Calculated properties

| Compound | Symmetry | Case | Theory | Result | experimental value |
|---|---|---|---|---|---|
| rock-salt InN | Fm-3m | - | r2SCAN meta-GGA | V/N 12.6 Å^3/atom | InN (P63mc): volume 15.39 Å³/atom (diffraction) |
| neodymium ruthenium oxide NdRu2O5 | Pnma, orthorhombic | spin-unpolarized | r2SCAN meta-GGA | D<sub>calc</sub> 7.78 g/cm³; DOS at E<sub>F</sub> 0.904 per eV per atom | - |
| Ni<sub>3</sub>Te<sub>2</sub> | R32 | - | r2SCAN meta-GGA | spectral width of the hyperbolic regime 0.00 eV; interband ε<sub>2</sub> averaged over 800–2500 nm 41 | - |
| SrZr<sub>4</sub>N<sub>6</sub> | Cmcm | - | r2SCAN meta-GGA | energy above the convex hull 0.0 meV atom⁻¹; cohesive energy (E<sub>coh</sub>) 6.60 eV atom⁻¹; D<sub>calc</sub> 6.03 g/cm³ | - |